HfN6Ti5 in No. 123 by DFT (PBEsol) -> basal-plane ρ_e-ph at 300 K 16.35 μΩ cm, phonon resistivity ρ_ph parallel to c at T = 300 K 46.34 μΩ cm, electron-phonon coupling strength λ 0.685, electronic mean free path ℓ at 300 K 3.886 nm
Ta2Mo in P4/mmm by DFT (PBEsol) -> basal-plane ρ_e-ph at 300 K 9.187 μΩ cm, phonon resistivity ρ_ph parallel to c at T = 300 K 16.90 μΩ cm, electron-phonon coupling strength λ 0.540, electronic mean free path ℓ at 300 K 7.115 nm
BaCu2In in R-3m, on the lattice of BaPt2In by r2SCAN meta-GGA -> basal-plane ρ_e-ph at 300 K 24.81 μΩ cm, phonon resistivity ρ_ph parallel to c at T = 300 K 148.6 μΩ cm, electron-phonon coupling strength λ 0.654, electronic mean free path ℓ at 300 K 4.668 nm
AuIn2 in No. 140 by DFT (PBEsol) -> basal-plane ρ_e-ph at 300 K 13.08 μΩ cm, phonon resistivity ρ_ph parallel to c at T = 300 K 16.90 μΩ cm, electron-phonon coupling strength λ 0.632, electronic mean free path ℓ at 300 K 8.833 nm; vs experimental value: AuIn2 (Fm-3m): resistivity = 8 μΩ cm (295 K, quoted from Jan et al.), resistivity = 6.3 μΩ cm (273 K)
Mo2TaTiW4 in No. 115 by r2SCAN meta-GGA -> basal-plane ρ_e-ph at 300 K 5.203 μΩ cm, phonon resistivity ρ_ph parallel to c at T = 300 K 5.184 μΩ cm, electron-phonon coupling strength λ 0.227, electronic mean free path ℓ at 300 K 17.33 nm
AlNb in No. 129 by DFT (PBEsol) -> basal-plane ρ_e-ph at 300 K 27.61 μΩ cm, phonon resistivity ρ_ph parallel to c at T = 300 K 45.71 μΩ cm, electron-phonon coupling strength λ 0.634, electronic mean free path ℓ at 300 K 3.353 nm